Simulation summary

antifluorite dirubidium sulfide [Fm-3m, #225], at 4 gigapascals by PET-OMat-S (machine-learned potential) => atomic volume 34 Å³ per atom [measured: Rb2S (Fm-3m) at ambient pressure: volume 37.31 Å³/atom (diffraction)]
CaLiF3 [R3c, #161] by r2SCAN+rVV10 => ρ 3.16 g cm⁻³, signed distance to the hull of all other phases (positive above) 78 meV/atom, cohesion energy 5.08 eV per atom
palmierite-type strontium orthovanadate by r2SCAN meta-GGA => shear modulus G 39 GPa, tensile modulus 102 GPa
scandium monoselenide [P63/mmc, #194] by PET-OMAD-S (machine-learned potential) => incompressibility 82 GPa